First-principles data

1. AlInPbCl6 (No. 149): r²SCAN+rVV10 hole effective mass in the ab plane 1.2 m_0, hole effective mass along the c axis 0.82 m_0
2. C4H4CdN4O6 (P21/c): HSE06 computed band gap 4.26 eV
3. MgNa6S4 (No. 186), P substituting for S (P_S), site 2b at 1/3 2/3 0.06, in the growth that favours it most: r²SCAN with HSE06 band edges defect formation energy of the +3 charge state for EF at the valence band edge -1.09 eV, defect formation energy of the +2 charge state for EF at the valence band edge -0.39 eV, defect formation energy of the +1 charge state for EF at the valence band edge 0.34 eV, defect formation energy of the 0 charge state for EF at the valence band edge 1.37 eV, defect formation energy of the -1 charge state for EF at the valence band edge 3.25 eV
4. Ru3ThSi2 (No. 191): r2SCAN abs. cross section per particle volume (small sphere in water, 400–700 nm) 15 μm²/μm³, abs. cross section per particle volume (small sphere in water, 700–1350 nm) 4.5 μm²/μm³
5. AgFeLa3 (No. 12): r2SCAN mean combined spin moment of each Fe atom and the polarization it induces 2.31 Bohr magnetons
6. Ba3S4I2 (No. 15), self-localized hole: r²SCAN+rVV10 polaron self-trapping energy 0.36 eV, trap level above the valence band edge 0.92 eV, lattice distortion energy 0.56 eV
7. Cu2CaO2 (No. 141): PBEsol computed widest gap in the density of states around EF 1.295 eV, computed highest occupied to lowest unoccupied eigenvalue gap 1.295 eV
8. KCuSe (P63/mmc), at 300 K: r2SCAN lattice thermal conductivity 2.8 W/mK, lattice thermal conductivity without isotope scattering 2.9 W/mK, phonon thermal conductivity for a grain size of 100 nm 2.0 W/mK, lattice contribution to the thermal diffusivity 1.7 mm²/s, CV/V 1.66 MJ/(m³ K), heat-capacity-weighted phonon–phonon linewidth in per cent of frequency 2.6
9. RhSrN4 (No. 69): r2SCAN E_form -0.31 eV/atom
10. Cd3Nb (No. 221): r2SCAN per-atom electron population of the occupied Nb(4d) states 5.2, niobium 4d band centre (filled states only, Fermi level at zero) -1.20 eV, per-atom electron population of the occupied Cd(4d) states 9.9, cadmium 4d band centre (filled states only, Fermi level at zero) -8.87 eV
11. In3Pt4Ba2 (No. 64): r2SCAN main component Vzz of the EFG tensor at Ba -2.16 ×10²¹ V/m², asymmetry parameter of the electric field gradient at Ba 0.69, magnitude of e²qQ/h at the Ba site 12.4 MHz, frequency of the uppermost Ba NQR line 6.65 MHz
12. vanadium dioxide(R), +2% uniaxial strain along [110]: r2SCAN V/N 9.9 A^3/atom [measured: unstrained VO2 (P42/mnm): volume = 9.77 Å³/atom (diffraction)]
13. ScY3S6 (No. 58): r2SCAN energy separation between the two highest valence bands 0.06 eV
14. cadmium tetraphosphide (No. 14): HSE06 computed smallest valence-to-conduction band separation at the same k-point 1.23 eV [measured: band gap = 1.15 eV (monoclinic, polycrystal, thermal gap from electrical measurements, resistivity and Hall constant)]
15. PtTi6Te2 (No. 189): mBEEF E_form -0.66 eV/atom
16. SnTiBa2O6 (No. 25), S substituting for O (S_O) (site 1 of 5), 1 in 24: HSE06 computed widest gap in the density of states around EF 2.894 eV, computed highest occupied to lowest unoccupied eigenvalue gap 2.894 eV
17. SiAsTe3 (R-3): r²SCAN+rVV10 average vibrational frequency of the silicon atoms 327 1/cm, average vibrational frequency of the arsenic atoms 110 1/cm, average vibrational frequency of the tellurium atoms 96 1/cm
18. Ca2CuGa3 (Cm): r2SCAN C46 12.1 GPa
19. C7H10F6O4 (No. 15): r²SCAN+rVV10 shifted to the HSE06 gap energy at which direct absorption first reaches 1 per micrometre 8.38 eV, computed offset of the absorption onset above the band gap 0.26 eV, energy at which direct absorption first reaches 10 per micrometre 9.49 eV, direct absorption coefficient at 589 nm 0.00 per μm, ideal solar cell efficiency for a 0.5 μm thick absorber with direct absorption only 0.0 %
20. scheelite-type LuVO4 (I41/a), +3% uniaxial strain along [110]: PBEsol V/N 11.3 A^3/atom [measured: unstrained LuVO4 (I41/amd): volume = 12.80 Å³/atom (298 K, diffraction)]
21. ordered Mg0.5Cd0.25Zn0.25Se (No. 121), Ce substituting for Cd (Ce_Cd), in the growth that favours it most: r²SCAN+rVV10 with HSE06 band edges (remark: further charges may be stable) defect formation energy at mid-gap 1.12 eV
22. ZnCuPdSc (No. 216): mBEEF V/N 15.4 A^3/atom
23. ordered Sn0.3Ge0.4Si0.3 (No. 44), +1.5% biaxial strain in the (001) plane: HSE06 V/N 25.8 A^3/atom
24. InNiTlCl6 (No. 149): r²SCAN+U+rVV10 nearest-neighbour bond length d(Ni–Cl) 2.42 Å, nearest-neighbour bond length d(In–Cl) 2.52 Å, nearest-neighbour bond length d(Tl–Cl) 3.15 Å
25. ordered Al0.5Ga1.5NAs (No. 156): r²SCAN-L V/N 16.9 A^3/atom
26. ScAg8 (I4/mmm): r2SCAN N(EF) 0.40 per eV per atom
27. GaVCu2O4 (No. 187): MACE-MPA-0 (machine-learned potential) V/N 11.7 A^3/atom
28. HgAc2O2S2 (No. 164): r²SCAN+rVV10 shifted to the HSE06 gap energy at which direct absorption first reaches 1 per micrometre 3.48 eV, computed offset of the absorption onset above the band gap 0.60 eV, energy at which direct absorption first reaches 10 per micrometre 4.55 eV, direct absorption coefficient at 589 nm 0.00 per μm, ideal solar cell efficiency for a 0.5 μm thick absorber with direct absorption only 1.6 %
29. Rb3Cs3Te2Se4 (No. 189): r²SCAN+rVV10 main component Vzz of the EFG tensor at Cs 2.12 ×10²¹ V/m², asymmetry parameter of the electric field gradient at Cs 0.37, magnitude of e²qQ/h at the Cs site 0.176 MHz, frequency of the uppermost Cs NQR line 0.037 MHz, main component Vzz of the EFG tensor at Rb -1.72 ×10²¹ V/m², asymmetry parameter of the electric field gradient at Rb 0.77
30. alpha-bismuth tetratitanate, Ti vacancy (V_Ti), site 8f at 0.15 0.26 0.02: r²SCAN with HSE06 band edges (remark: further charges may be stable) 0–0 transition energy for electron capture starting from charge state +1 2.35 eV, Franck-Condon shift dFC for capture of an electron by a center of charge +1 1.15 eV, avg. phonon energy (e⁻ capture at q = +1) 77 meV, Huang–Rhys factor (lower bound) for electron capture in the +1 charge state 14.9, classical ΔEb for nonradiative electron capture at charge +1 0.32 eV, PL band maximum ħω_max for radiative capture of a CBM electron in charge state +1 1.21 eV
31. Ni10LaBa (No. 47): r2SCAN magnitude of e²qQ/h at the La site 35.0 MHz, frequency of the uppermost La NQR line 7.48 MHz
32. GaZnNi14 (No. 38): r2SCAN computed band gap 0.00 eV